Simulation summary

Compound	Space group	Case	Functional	Remark	Result	experiment
BeCuAlSe3	Cm	-	r2SCAN meta-GGA	-	volume 20.1 Å³/atom	-
tetragonal Sc4Ni5Al	P4/mmm	-	r2SCAN meta-GGA	-	electrons per atom (filled shells, Sc 3d) 2.0; band centre from the Fermi level (filled shells, Sc 3d) -2.26 eV; electrons per atom (filled shells, Ni 3d) 8.9; band centre from the Fermi level (filled shells, Ni 3d) -2.14 eV; electrons per atom (filled shells, Al 3p) 2.5; band centre from the Fermi level (filled shells, Al 3p) -3.87 eV	-
tetragonal Ca2Pd4Ge3Sb	P-4m2	-	r2SCAN meta-GGA	-	volume 19.8 Å³/atom	-
triclinic MgMn3Pd6	P-1	-	r2SCAN meta-GGA	-	electrons per atom (filled shells, Mn 3d) 5.4; band centre from the Fermi level (filled shells, Mn 3d) -3.21 eV; electrons per atom (filled shells, Pd 4d) 9.5; band centre from the Fermi level (filled shells, Pd 4d) -2.88 eV	-
cubic Ca3GaO	Pm-3m	biaxially strained by +0.8% in the (001) plane	HSEsol	-	calculated band gap 0.00 eV	-
tetragonal PdCr2O6	P4_2/mnm	-	r2SCAN+U	-	density 5.75 g/cm³; energy above competing phases 14 meV/atom; states at Fermi level 0.20 per eV per atom	-
triclinic Ba3SrSb2O9	P-1	hole transport	r2SCAN + spin-orbit coupling	The holes are so heavy that they may hop rather than move in bands, which the calculation assumes	Seebeck coefficient at 300 K (doping 1e+18 per cm³) 726 μV/K; Seebeck coefficient at 300 K (doping 1e+19 per cm³) 528 μV/K; Seebeck coefficient at 300 K (doping 1e+20 per cm³) 331 μV/K; Seebeck coefficient at 300 K (doping 1e+21 per cm³) 139 μV/K	-
monoclinic RbZnFe2Br8	C2/m	-	r2SCAN+U+rVV10	-	net magnetic moment 0.75 μB/atom	-
cubic ZnS(100) covered by hexagonal Ta4AlC3(0001), coincidence cell 2	-	-	r2SCAN+rVV10	-	shortest distance across 2.42 Å; interface dipole -1.48 eV	-
tetragonal Si7Se12S2	I-42d	-	r2SCAN with the gap of HSE06, with independent particles	-	film's extinction coefficient k at 193 nm 1.13; film's refractive index n at 193 nm 2.69	-
rock-salt vanadium mononitride(111)	-	terminated by a half layer of V over N	r2SCAN meta-GGA	-	moment within spheres of topmost atoms (V) 0.97 μB	-
orthorhombic YWN3(010)	Ama2	21.7 Å thick	DFT (PBEsol)	-	surface energy 1.04 J/m2	-
alpha-germanium	-	Al at a substitutional site, optimal growth conditions for forming the defect	r2SCAN with HSE06 band edges	-	formation energy with Fermi level at valence band top (charge 0) 0.32 eV; formation energy with Fermi level at valence band top (charge -1) 0.34 eV	-
monoclinic La8CoNi2Ir	P2/m	-	r2SCAN meta-GGA	-	resistivity times mean free path along worst axis 39.8 ×10⁻¹⁶ Ω m²	-
orthorhombic Al4As3Sb	Amm2	-	DFT (PBEsol)	-	longitudinal speed of sound in a polycrystal 5.439 km/s; transverse speed of sound in a polycrystal 3.059 km/s; elastic Debye temperature 349.6 K	-
tetragonal Hf5Au3	P4/mmm	-	r2SCAN meta-GGA	-	elastic constant C33 170.6 GPa; elastic constant C44 69.30 GPa; Poisson's ratio (Hill average) 0.356; longitudinal speed of sound in a polycrystal 3.668 km/s; transverse speed of sound in a polycrystal 1.733 km/s; elastic Debye temperature 213.8 K	-
monoclinic AgAuSe4	P2/c	-	r2SCAN meta-GGA	-	field gradient Vzz (Ag) -6.55 ×10²¹ V/m²; field gradient's asymmetry (Ag) 0.27	-
C12H12CdCl2N2O2	P-1	-	r2SCAN+rVV10	-	bulk over shear modulus 1.81; longitudinal sound speed 4.26 km/s; transverse sound speed 2.40 km/s; mean sound speed 2.67 km/s; Debye temperature 375 K; minimum lattice thermal conductivity 1.1 W/(m K)	-
orthorhombic SrCu2GeSe4	Ama2	-	r2SCAN meta-GGA	-	electron mass (along a) 0.43 m_e; electron mass (along c) 0.52 m_e; electron mass (along b) 1.2 m_e	-
monoclinic La3ZnAl3	C2/m	-	r2SCAN meta-GGA	-	plasma frequency 1.80 eV; rms Fermi velocity 2.39 ×10⁵ m/s; resistivity times mean free path 40.0 ×10⁻¹⁶ Ω m²; lowest plasma frequency 1.67 eV; highest plasma frequency 1.99 eV; resistivity times mean free path along best axis 35.4 ×10⁻¹⁶ Ω m²	-
hexagonal SrRh6GeSb3	P-6m2	-	r2SCAN meta-GGA	-	unscreened plasma energy of free electrons 3.17 eV; least unscreened plasma energy over polarisations 3.06 eV; lowest plasmon 17.71 eV; sunlight absorbed by an opaque piece 47 %; daylight through a 10 nm film 22 %; width of hyperbolic range 0.00 eV	-
monoclinic MnSiB	P2_1/m	-	r2SCAN meta-GGA	-	absorption of a small sphere in water (400 to 700 nm) 7.5 μm²/μm³; absorption of a small sphere in water (700 to 1350 nm) 2.9 μm²/μm³	-
orthorhombic La3CuAu2	Cmmm	-	r2SCAN meta-GGA	-	colour CIELAB (L*) 83; colour CIELAB (a*) -12; colour CIELAB (b*) 16; colour CIELAB (C*) 20	-
monoclinic Y3RhGe3	C2/m	-	r2SCAN meta-GGA	-	states at the Fermi level 0.45 per eV per atom	-
cubic Yb4MgPd	F-43m	-	r2SCAN meta-GGA	-	volume 28.6 Å³/atom	-
cubic BaB6 (barium boride)	Pm-3m	(110) facet, 12.0 Å thick	PBEsol+D3	-	work function 4.64 eV	BaB6 (Pm-3m): work function 3.5 eV (thermionic emission)
V2Mo2C3	C2/m	-	r2SCAN meta-GGA	-	quadrupole coupling size (Mo) 2.05 MHz; highest NQR line (Mo) 0.606 MHz	-
orthorhombic LaPdZn	Pnma	+2% uniaxial deformation along [001], cell otherwise fixed	SevenNet-l3i5 (machine-learned potential)	-	energy relative to the unstrained cell 2.540 meV/atom; uniaxial stress, positive in tension 1.851 GPa	-
orthorhombic NaCaPt2P2	Pmc2_1	-	r2SCAN meta-GGA	-	states at the Fermi level 0.32 per eV per atom	-
PtCoO2 delafossite	-	-	r2SCAN meta-GGA	-	lattice constant a 2.822 Å; lattice constant c 17.80 Å; density 11.61 g/cm³; mean distance to the nearest neighbour 1.921 Å; shortest distance from O to its first shell of neighbours 1.894 Å; longest distance from O to its first shell of neighbours 2.000 Å	a = 2.82, c = 17.8 Å (delafossite)
tetragonal Fe3Ni2	P4/mmm	-	PBEsol+DMFT at 600 K with a fixed double counting	-	magnetic ions' share of the states at the poorer edge of the gap by DMFT, taken as 0 if there is no gap or a wide band sets it 0.00 %; mean lasting moment of the Fe atoms by DMFT 2.02 μB	-
tetragonal Ta5Nb4W	P4/mmm	-	r2SCAN meta-GGA	-	states at the Fermi level per eV per atom of its element (Ta 5d) 1.02; states at the Fermi level per eV per atom of its element (Nb 4d) 1.16; states at the Fermi level per eV per atom of its element (W 5d) 0.93	-